| Compound | Symmetry | Case | Theory | Remark | Result | experimental value |
|---|---|---|---|---|---|---|
| Ga7AlSb8 | F-43m | - | r2SCAN+rVV10 | - | heat capacity per unit mass at room temperature 0.255 J/(g K) | - |
| C7H5Cl2NO | P-1 | - | r2SCAN+rVV10 | - | nearest-neighbour H–O distance 0.99 Å; nearest-neighbour C–H distance 1.08 Å; nearest-neighbour C–N distance 1.28 Å; first-neighbor distance r(C–C) 1.38 Å; nearest-neighbour C–Cl distance 1.73 Å | - |
| TiCoRhSi | Cmmm | - | r2SCAN meta-GGA | - | near-Fermi-level density of states (DOS, window half-width ≈ 0.4 eV) 0.600 states/eV per atom | - |
| ZrTi2In | P4/mmm | - | r2SCAN meta-GGA | - | 4d orbital population per Zr atom (occupied states) 3.3; occupied Zr 4d band centre relative to E_F -1.60 eV; 3d orbital population per Ti atom (occupied states) 2.8; occupied Ti 3d band centre relative to E_F -1.37 eV; 5s orbital population per In atom (occupied states) 1.2; occupied In 5s band centre relative to E_F -6.39 eV | - |
| Cu2CaGeS4 | I-42m | - | DFT (PBEsol) | - | reciprocal of the direction-averaged inverse hole effective mass 0.787 m_e; modulus of rigidity (Hill average) 15.49 GPa; E_VRH 43.15 GPa; second-order elastic constant C11 103.6 GPa; second-order elastic constant C12 75.53 GPa | - |
| W3Te2Se2S2 | P3m1 | - | HSE06 hybrid DFT | - | calculated E_g 0.18 eV | - |
| MgAl2Se2S2 | R-3m | temperature: 300 K | r2SCAN+rVV10 | - | median mean free path (MFP) of heat-conducting phonons 62 nm; median phonon group velocity (heat-carrying modes) 2.7 km/s; median lifetime of the phonons responsible for heat conduction 20 ps | - |
| CsRb2CrH6 | Fm-3m | - | r2SCAN meta-GGA | - | Néel temperature 5.2 K; T_MFA 7.2 K; Curie-Weiss temperature θ_CW -10 K; bandwidth of spin-wave excitations 1.5 meV | - |
| C6H5Ag2ClO5S | P21/c | - | r2SCAN+rVV10 | - | volume per atom 11.5 A^3/atom | volume 12.43 Å³/atom (295 K, diffraction) |
| (20-1)-oriented SrAg2SnSe2S2 surface | C2 | terminated by a half layer of Sr over S, from the bulk band edges | HSE06 hybrid DFT | - | conduction band minimum below the vacuum level 2.87 eV | - |
| Ba3Mn2V4O14F2 | C2/m | - | r2SCAN+U | - | mean Bader basin volume V_Bader of Ba 22.9 Å^3; mean Bader basin volume V_Bader of Mn 10.9 Å^3; mean Bader basin volume V_Bader of V 7.4 Å^3; mean Bader basin volume V_Bader of O 15.5 Å^3; mean Bader basin volume V_Bader of F 13.6 Å^3 | - |
| Zn2VO(PO4)2 | I4cm | Zn 2p3/2 core level | r2SCAN+U | - | electron binding energy with the valence band edge E_v taken as zero 1023.68 eV | - |
| Y3Fe2Ru4 | P-1 | - | r2SCAN meta-GGA | - | ρλ product along the least favorable axis 25.7 ×10⁻¹⁶ Ω m²; transport spin polarization P_t -14 % | - |
| Ca5Si2N6 | C2/m | interstitial N, in the growth that favours it most | r2SCAN with HSE06 band edges | further charges may be stable | formation energy in the +3 charge state with the Fermi level at the valence band maximum 1.93 eV; formation energy in the +2 charge state with the Fermi level at the valence band maximum 2.26 eV; formation energy in the +1 charge state with the Fermi level at the valence band maximum 1.97 eV; formation energy in the 0 charge state with the Fermi level at the valence band maximum 2.73 eV; formation energy in the -1 charge state with the Fermi level at the valence band maximum 4.35 eV; formation energy in the -3 charge state with the Fermi level at the valence band maximum 8.67 eV | - |
| Sn2Pb3Se2Te3 | R3m | under uniaxial strain of -1.6% in the [1-100] direction | DFT (PBEsol) | - | lowest q = 0 optical phonon frequency ν_opt (minus sign if imaginary) 34.00 cm-1 | - |
| ScCu8Zn4 | I4/mmm | - | r2SCAN meta-GGA | - | plasma frequency 5.73 eV; root-mean-square Fermi velocity 6.68 ×10⁵ m/s; interconnect figure of merit ρλ 10.6 ×10⁻¹⁶ Ω m²; minimum unscreened plasma frequency 5.25 eV; ħω_p (max) 5.95 eV; resistivity × MFP along the best axis 9.84 ×10⁻¹⁶ Ω m² | - |